{"compound": "trigonal CaMg2Bi2", "space_group": "P-3m1", "method": "LAK", "lattice constant a [angstrom]": 4.809, "c-axis lattice parameter [angstrom]": 7.796, "measured": "a = 4.733, c = 7.678 Å (CaAl2Si2 type, trigonal, 300 K, neutron powder diffraction)"}
{"compound": "monoclinic Mg4SnS6", "space_group": "Cc", "method": "r²SCAN", "conduction-band effective mass at 15° from the normal to the (001) plane [m_e]": 0.28, "electron effective mass along b [m_e]": 0.62, "effective electron mass at 15° to the a direction [m_e]": 0.68}
{"compound": "cubic TaRuP", "space_group": "F-43m", "method": "TASK", "calculated min. direct gap [eV]": 2.503}
{"compound": "Rb2ZnH4", "space_group": "I4/mmm", "method": "r²SCAN", "frequency of the lowest Γ-point optical mode (negative values denote imaginary frequencies) [cm^-1]": -301.1}